Task: estimate the r²SCAN with spin–orbit coupling result for α-strontium monouranate.
Answer: r2SCAN-calculated gap including spin-orbit effects 2.14 eV

Task: estimate the r²SCAN with spin–orbit coupling result for monoclinic NaBaUN3 in C2/c, monoclinic.
Answer: r2SCAN-calculated gap including spin-orbit effects 0.97 eV

Q: What does r²SCAN with spin–orbit coupling give for orthorhombic NaCuTiS3 in Pnma, orthorhombic?
A: The r2SCAN-calculated gap including spin-orbit effects is 0.29 eV.

Task: estimate the r²SCAN with spin–orbit coupling result for orthorhombic Ra2MgP2 in Cmc2_1, orthorhombic.
Answer: r2SCAN-calculated gap including spin-orbit effects 1.17 eV

Q: What does r²SCAN with spin–orbit coupling give for monoclinic Mg2(AsO4)F in Cc, monoclinic?
A: The r2SCAN-calculated gap including spin-orbit effects is 4.82 eV.

Task: estimate the r²SCAN with spin–orbit coupling result for Ba5Ti2N6 in P-1.
Answer: r2SCAN-calculated gap including spin-orbit effects 1.82 eV

Q: What does r²SCAN with spin–orbit coupling give for rhombohedral In7Te10 in R32, rhombohedral?
A: The r2SCAN-calculated gap including spin-orbit effects is 1.26 eV.

Q: What does r²SCAN with spin–orbit coupling give for monoclinic Sr3Si8P14 in P2_1/c, monoclinic?
A: The r2SCAN-calculated gap including spin-orbit effects is 1.16 eV.

As measured, BaNb2O6 (C2221) has a band gap of 3.84 eV (powder, diffuse reflectance).
Task: estimate the r²SCAN with spin–orbit coupling result for orthorhombic BaNb2O6 (barium metaniobate) in Pmma, orthorhombic.
Answer: r2SCAN-calculated gap including spin-orbit effects 2.34 eV

Q: What does r²SCAN with spin–orbit coupling give for monoclinic Na2Zn(PO4)(OH) in P2_1/c, monoclinic?
A: The r2SCAN-calculated gap including spin-orbit effects is 4.36 eV.

Q: What does r²SCAN with spin–orbit coupling give for monoclinic C12H9F6N4P in P2_1, monoclinic?
A: The r2SCAN-calculated gap including spin-orbit effects is 4.02 eV.

Q: What does r²SCAN with spin–orbit coupling give for rhombohedral Na3Y3HfS8 in R-3m, rhombohedral?
A: The r2SCAN-calculated gap including spin-orbit effects is 2.30 eV.

Q: What does r²SCAN with spin–orbit coupling give for orthorhombic Ba3Hf2S7 in Cmmm, orthorhombic?
A: The r2SCAN-calculated gap including spin-orbit effects is 0.93 eV.

Q: What does r²SCAN with spin–orbit coupling give for SrAlB3O6F2 in P21/c?
A: The r2SCAN-calculated gap including spin-orbit effects is 6.61 eV.

Task: estimate the r²SCAN with spin–orbit coupling result for C28H10F10 in P-1.
Answer: r2SCAN-calculated gap including spin-orbit effects 2.62 eV

Q: What does r²SCAN with spin–orbit coupling give for orthorhombic Sr2BiAlTe5 in Cmc2_1, orthorhombic?
A: The r2SCAN-calculated gap including spin-orbit effects is 1.06 eV.